| Crystal | Space group | Case | measured | Theory | Remark | Result |
|---|---|---|---|---|---|---|
| monoclinic TlCeP₂S₆ | P2₁/c | - | - | r²SCAN | - | volume 25 Å³ per atom |
| tetragonal ScMgZrRu | P4mm | - | - | r²SCAN | - | ρλ along the worst axis 40.8 ×10⁻¹⁶ Ω m² |
| monoclinic SrP₃ | C2/m | - | - | r²SCAN with spin–orbit coupling | The undoped crystal's own electrons and holes change the coefficient by 10 μV/K or more up to 10¹⁹ per cm³ at 300 K, up to 10²⁰ at 600 K and up to 10²⁰ at 900 K, and the second set's often at heavier doping and lower temperature too. Those values hang on the gap, and on giving electrons and holes the same relaxation time. r2SCAN can close a real gap. HSE06 gives these bands a gap of 0.31 eV | intrinsic Seebeck coefficient along the direction of highest electrical conductivity at 300 K 84 μV/K; intrinsic Seebeck coefficient along the direction of highest electrical conductivity at 600 K 115 μV/K; intrinsic Seebeck coefficient along the direction of highest electrical conductivity at 900 K 95 μV/K; Seebeck coefficient S of the undoped material at 300 K along the axis of second-highest conductivity -56 μV/K; Seebeck coefficient S of the undoped material at 600 K along the axis of second-highest conductivity -60 μV/K; Seebeck coefficient S of the undoped material at 900 K along the axis of second-highest conductivity -44 μV/K |
| hexagonal La₃Pt₂CuIn₃(101̄0) surface | P6̄2m | 6.7 Å thin film | - | r²SCAN | doubtful | density of states N(E) averaged over approximately EF ± 0.2 eV 0.634 states/eV per atom |
| CsScCdF6 | P312 | - | - | GW (G0W0 from r²SCAN) | - | calculated energy band gap 8.9 eV |
| monoclinic CaLa₂IrO₆ | P2₁/c | - | - | r²SCAN | - | heat of formation -2.8 eV atom⁻¹ |
| monoclinic Sr₂PtSbO₆ | C2/m | - | - | r²SCAN | - | n(O 2p) per atom summed over filled states 5.1; occupied O 2p band centre relative to the VBM -2.77 eV |
| monoclinic C₂₃H₁₆ | P2₁ | - | volume = 9.70 Å³/atom (100 K, diffraction) | r²SCAN+rVV10 | - | volume 9 Å³ per atom |
| orthorhombic Sc₆IrIn₅ | Immm | - | - | r²SCAN | - | L* 75; color coordinate a* 1; b* (CIELAB color) -1; chroma in the CIE L*a*b* colour space 1 |
| orthorhombic RbPbPdF₆ | Imma | - | - | HSE | - | maximum absolute local magnetic moment on Pd (atomic-sphere integration) 0.62 Bohr magnetons |
| rhombohedral Ag₄ZnAl₂ | R3̄m | - | - | r²SCAN | - | plasma frequency 7.60 eV; √⟨v_F²⟩ 11.9 ×10⁵ m/s; product of electrical resistivity ρ and carrier mean free path λ 10.5 ×10⁻¹⁶ Ω m²; min. plasma freq. 7.02 eV; maximum plasma frequency 7.88 eV; ρ0λ along the best axis 9.86 ×10⁻¹⁶ Ω m² |
| CsTl2MnCl5 | I4/mcm | - | - | r²SCAN+U+rVV10 | - | conduction-band effective mass 0.85 mₑ |
| NaCoF4 | P21/c | - | - | r²SCAN+U | - | VB1–VB2 splitting in the spin channel of the VBM 0.07 eV |
| tetragonal Ag₂BeSnS₄ | I4̄ | 300 K | - | r²SCAN | - | lattice thermal conductivity κL 0.99 W m⁻¹ K⁻¹; lattice thermal conductivity κl in the absence of isotopic disorder 1.0 W m⁻¹ K⁻¹; κL at 100 nm grain size 0.75 W m⁻¹ K⁻¹; lattice contribution to the thermal diffusivity 0.58 mm²/s; constant-volume volumetric heat capacity ρc_v 1.73 MJ/(m³ K); heat-capacity-weighted relative anharmonic linewidth (% of phonon frequency) 3.3 |
| orthorhombic YRh₃Si₂ | Imma | - | - | r²SCAN with spin–orbit coupling | The undoped crystal's own electrons and holes change the coefficient by 10 μV/K or more up to 10²¹ per cm³ at 300 K, up to 10²¹ at 600 K and up to 10²¹ at 900 K, and the second set's often at heavier doping and lower temperature too. Those values hang on the overlap, and on giving electrons and holes the same relaxation time | Seebeck coefficient at zero doping and T = 300 K 9 μV/K; Seebeck coefficient at zero doping and T = 600 K 14 μV/K; Seebeck coefficient at zero doping and T = 900 K 15 μV/K |
| orthorhombic BaZnO₂ | Pnma | 300 K | - | r²SCAN | - | lattice thermal conductivity κL 3.9 W m⁻¹ K⁻¹; lattice thermal conductivity κl in the absence of isotopic disorder 3.9 W m⁻¹ K⁻¹; κL at 100 nm grain size 2.9 W m⁻¹ K⁻¹; lattice contribution to the thermal diffusivity 1.8 mm²/s; constant-volume volumetric heat capacity ρc_v 2.21 MJ/(m³ K); heat-capacity-weighted relative anharmonic linewidth (% of phonon frequency) 3.8 |